Researchers measured CaSO4 (Cmcm, 24 atoms per cell, diffraction) and found that its volume of the conventional unit cell is 306.2 Å³.
Researchers measured C3H5N5 (P21/c, Z = 4, 295 K, diffraction) and found that its volume of the conventional unit cell is 484.2 Å³.
When V (Im-3m, 2 atoms per cell, diffraction) is measured, the volume of the conventional unit cell is 27.43 Å³.
Researchers measured LaGa2 (P6/mmm, 3 atoms per cell, diffraction) and found that its volume of the conventional unit cell is 71.37 Å³.
When ZnSb2O6 (P-31m, 9 atoms per cell, powder XRD) is measured, the volume of the conventional unit cell is 103.5 Å³.
Researchers measured HoB4 (P4/mbm, 20 atoms per cell, 295 K, powder XRD) and found that its volume of the conventional unit cell is 201.3 Å³.
Researchers measured MgGa2O4 (spinel, Fd-3m, 56 atoms per cell, single crystal) and found that its volume of the conventional unit cell is 567.9 Å³.
When SrSc2S4 (Pnma, Z = 4, diffraction) is measured, the volume of the conventional unit cell is 600.4 Å³.
When C5H11ClNO2 (P-1, 40 atoms per cell, 120 K, diffraction) is measured, the volume of the conventional unit cell is 373 Å³.
When BaAlGeH (P3m1, Z = 1, 300 K, diffraction) is measured, the volume of the conventional unit cell is 85.27 Å³.
When BaLa4Ti4O15 (10H, P-3c1, 48 atoms per cell) is measured, the volume of the conventional unit cell is 602.8 Å³.
Researchers measured K3AsSe3 (P213, Z = 4, single crystal, single-crystal X-ray diffraction) and found that its volume of the conventional unit cell is 915.5 Å³.
Researchers measured CdTe (zincblende, F-43m, Z = 4, 298 K) and found that its volume of the conventional unit cell is 272.3 Å³.
Researchers measured NaPF6 (Fm-3m, 32 atoms per cell, single crystal, single-crystal X-ray diffraction) and found that its volume of the conventional unit cell is 441.4 Å³.
When LiAs3H2O9 (P21/c, 60 atoms per cell, 293 K, diffraction) is measured, the volume of the conventional unit cell is 728.7 Å³.
When Na3H7Ru (P42/mnm, 44 atoms per cell, diffraction) is measured, the volume of the conventional unit cell is 489.7 Å³.
When TlBa2CuO5 (tetragonal, P4/mmm, Z = 1) is measured, the volume of the conventional unit cell is 141.5 Å³.
When TaBe12 (ThMn12 type, I4/mmm, 26 atoms per cell) is measured, the volume of the conventional unit cell is 229.5 Å³.
When NaTiSe4 (P21/c, 48 atoms per cell, diffraction) is measured, the volume of the conventional unit cell is 1145 Å³.
Researchers measured GdAu (Cmcm, 8 atoms per cell) and found that its volume of the conventional unit cell is 190.9 Å³.
Researchers measured Tl2Ba2Ca3Cu4O12 (tetragonal, I4/mmm, Z = 2, unspecified oxygen excess delta) and found that its volume of the conventional unit cell is 622.3 Å³.
When Y7Rh3 (D10/2 (Th7Fe3 type), P63mc, 20 atoms per cell) is measured, the volume of the conventional unit cell is 514.6 Å³.
Researchers measured Cs2AgEuCl6 (elpasolite (cubic K2NaAlF6 type), Fm-3m, Z = 4, powder X-ray diffraction) and found that its volume of the conventional unit cell is 1253 Å³.
Researchers measured Fe (bcc, Im-3m, 2 atoms per cell, 291 K, time-of-flight neutron powder diffraction) and found that its volume of the conventional unit cell is 23.47 Å³.